When In3GaAlAs5 (R3m) is calculated with SOGGA11-X, the calculated smallest direct gap is 2.223 eV.
When α-sodium azide is calculated with vdW-DF-cx, the calculated smallest direct gap is 4.381 eV.
When C4H8N10O8 (P-1, no. 2) (under 1 GPa pressure) is calculated with SOGGA, the calculated smallest direct gap is 2.698 eV.
We ran PBEsol on Ca2Ti2SnO8 (C2/m) (-3% uniaxial strain along [001]) and found that its calculated smallest direct gap is 3.157 eV.
We ran vdW-DF3-opt2 on wurtzite InP (P63mc) (-2.4% biaxial strain in the (10-10) plane, other dimensions held) and found that its calculated smallest direct gap is 0.729 eV. When InP (P63mc) is measured, the band gap is 1.42 eV (nanostructure, 300 K, photoluminescence).
When zinc carbodiimide (R-3m, no. 166) (biaxial ε_∥ = -0.8%, (11-20) plane) is calculated with B3LYP, the calculated smallest direct gap is 5.143 eV.
We ran r2SCAN50 on AlIrMnTa (F-43m, no. 216) (-0.75% [111] uniaxial strain) and found that its calculated smallest direct gap is 3.959 eV, its energy relative to the unstrained cell is 1.293 meV/atom and its uniaxial stress, positive in tension is -3.833 GPa.
We ran evGW0@r2SCAN on S (P3221) (at 1.5 GPa) and found that its calculated smallest direct gap is 3.894 eV.
We ran LDA on ZrNBr (R-3m) and found that its calculated smallest direct gap is 1.979 eV.
We ran rVV10 on nickel(IV) oxide (P6_3mc, no. 186) (biaxial ε_∥ = +1.5%, (0001) plane) (remark: doubtful: it relaxed to a cell whose proportions differ from the given one's by over 8%) and found that its calculated smallest direct gap is 0.912 eV.
When Sr3As2 (Immm) is calculated with HISS+SOC, the calculated smallest direct gap is 0.950 eV.
When HfZr3O8 (Pmm2, no. 25) ([100]–[010] shear strain: +3%) is calculated with HSE06@PBE, the calculated smallest direct gap is 6.122 eV.
We ran HSE06 on BiInCs2Br6 (Fm-3m, no. 225) (biaxial ε_∥ = +2%, (001) plane) and found that its calculated smallest direct gap is 1.579 eV, its hole mass (harmonic mean over directions) is 0.135 m_e, its energy relative to the unstrained cell is 3.545 meV/atom and its mean in-plane stress, positive in tension is 0.627 GPa.
We ran HSE06 on barium nickel trioxide (P6_3mc, no. 186) (biaxial ε_∥ = +1.5%, (0001) plane) and found that its calculated smallest direct gap is 3.160 eV.
When the (10-10) face of strontium zincate (P3_121, no. 152) (slab thickness = 16.3 Å) is calculated with r²SCAN, the calculated smallest direct gap is 2.530 eV. Measurements on SrZnO2 (Pnma) find a band gap of 3.95 eV (nanostructure, optical absorption edge).
We ran HSE06 on CuBa4LiC2O10 (I-42m, no. 121) (under uniaxial strain of +1.5% in the [100] direction, other dimensions fixed) and found that its calculated smallest direct gap is 3.428 eV, its energy relative to the unstrained cell is 1.376 meV/atom and its uniaxial stress, positive in tension is 2.040 GPa.
When Ti2SiGeO8 (I-4m2, no. 119) is calculated with PBEsol, the calculated smallest direct gap is 2.831 eV.
When SnPbGe2Si8 (P1) (+2.4% biaxial strain in the (010) plane) is calculated with HSE06, the calculated smallest direct gap is 0.873 eV, the energy relative to the unstrained cell is 13.54 meV/atom and the mean in-plane stress, positive in tension is 3.833 GPa.
When GaInS2Se (Cm, no. 8) is calculated with vdW-DF-C09, the calculated smallest direct gap is 0.492 eV.
When Zn2Mg2SSe3 (P3m1, no. 156) (-1% [11-20] uniaxial strain) is calculated with B1WC, the calculated smallest direct gap is 2.548 eV.
When GaInSc2N4 (P3m1, no. 156) (-0.8% [0001] uniaxial strain) is calculated with vdW-DF-C09, the calculated smallest direct gap is 1.447 eV.
When Bi2OSe2 (C2/m, no. 12) (lattice parameters set to Bi2OS2 values) is calculated with DD-r2SCANH, the calculated smallest direct gap is 1.422 eV.
We ran LDA on YAsS2 (Cm, no. 8) and found that its calculated smallest direct gap is 0.982 eV.
When RhCaO6I (P312, no. 149) is calculated with DD-RSH-CAM, the calculated smallest direct gap is 5.180 eV.